Calculated properties

Within r2SCAN with HSE06 band edges, a samarium-for-scandium substitution in Sc2S3 (P-1) (site 2i at 0.33 0.75 0.75, in the growth that favours it most) is found to have a formation energy with Fermi level in mid gap of 0.55 eV.

Within PET-OMat-S (machine-learned potential), AgRh5P (P4/mmm) is found to have an elastic constant C44 of 69.80 GPa, a Poisson's ratio (Hill average) of 0.326, a longitudinal speed of sound in a polycrystal of 5.340 km/s, a transverse speed of sound in a polycrystal of 2.715 km/s and an elastic Debye temperature of 370.3 K.

Within r²SCAN, ScW4Mo5 (P4/mmm) (remark: metallic, and in good metals electrons carry most of the heat) is found to have a bulk over shear modulus of 2.10, a longitudinal sound speed of 5.41 km/s, a transverse sound speed of 2.92 km/s, a mean sound speed of 3.26 km/s, a Debye temperature of 383 K and a minimum lattice thermal conductivity of 0.98 W/(m K).

Sn4ZnRh2 (R-3m) was studied in r²SCAN, where its reflectance (450 nm) equals 52 %, its reflectance (550 nm) equals 50 %, its reflectance (633 nm) equals 54 % and its reflectance (650 nm) equals 55 %.

NiHo2Ge6 (Amm2) was studied in r²SCAN, where its ratio of the second-greatest to the greatest of the three principal plasma energies equals 0.90, its share of sunlight that a flat surface absorbs equals 40 %, its transmittance of daylight through a film 10 nm thick equals 21 %, its plasmonic quality −ε1/ε2 at 633 nm equals 0.02, its reflectance at 633 nm equals 59 % and its contrast of the reflectance between polarisations at 633 nm equals 17 points.

Within r²SCAN, Cu2AgSbS4 (I-42m) is found to have a reflectance (450 nm) of 29 %, a reflectance (550 nm) of 26 %, a reflectance (633 nm) of 26 % and a reflectance (650 nm) of 25 %.

Experiment gives CuGaO2 (Pna21) a band gap of 1.47 eV (powder, diffuse reflectance absorption edge). Within r2SCAN+U+rVV10, CuGaO2 (Pna21) is found to have a theoretical band gap of 0.2 eV.

Within RPBE, the (110) face of Mo2TaTi2 (I4/mmm) (slab: large) is found to have an adsorption energy of O by RPBE of -2.331 eV.

barium tin tetrafluoride (P4/nmm) was studied in r2SCAN+rVV10, where its layer electron affinity equals 1.43 eV, its layer thickness between outermost nuclei equals 8.26 Å, its layer strain when freed equals 0.0 %, its layer spacing in the crystal equals 10.82 Å and its shortest contact between layers equals 3.91 Å.

The (100) face of Ru2Ge3 (Pbcn) (terminated by Ge over 2 Ru) was studied in r²SCAN, where its work function equals 4.7 eV.

Within r2SCAN+rVV10, HgRbSbSe3 (P2_1/c) is found to have an energy above hull of 0.0 meV/atom, a cohesive energy of 2.71 eV/atom, a density of 5.79 g/cm³ and a formation energy with spin-orbit coupling of -0.633 eV/atom.

Within PET-MAD-S 1.6 (machine-learned potential), geikielite (magnesium titanium trioxide) (R-3) (uniaxially strained by -1.5% along [0001]) is found to have an energy relative to the unstrained cell of 1.751 meV/atom and a uniaxial stress, positive in tension of -3.705 GPa.

the PtTeSe/GaSe vdW heterojunction was studied in r2SCAN+rVV10, where its binding energy equals 13.23 meV/Å², its spacing equals 3.488 Å and its interface dipole equals 0.134 eV.

Within GGA-PBEsol, SrIn5 (F-43m) is found to have a density of 6.615 g/cm³, a mean distance to the nearest neighbour of 3.254 Å, a lattice constant a of 8.726 Å and a mean distance from the In site to its first shell of neighbours of 3.314 Å.

Experimentally, Pt3O4 (Pm-3n) has a = 5.585 Å (NaxPt3O4 type, X-ray powder diffraction). Experimentally, Pt3O4 (cubic) has a density of 12.3 g/cm³. Pt3O4 (Pm-3n) was studied in r²SCAN, where its lattice constant a equals 5.606 Å, its density equals 12.24 g/cm³, its mean distance to the nearest neighbour equals 1.982 Å, its shortest distance from O to its first shell of neighbours equals 1.982 Å and its longest distance from O to its first shell of neighbours equals 1.982 Å.

Within r²SCAN, CrNi6Rh (P-6m2) is found to have a field gradient Vzz (Cr) of 0.55 ×10²¹ V/m², a field gradient's asymmetry (Cr) of 0.00, a quadrupole coupling size (Cr) of 2.00 MHz, a highest NQR line (Cr) of 0.999 MHz, a field gradient Vzz (Rh) of 1.20 ×10²¹ V/m² and a field gradient's asymmetry (Rh) of 0.00.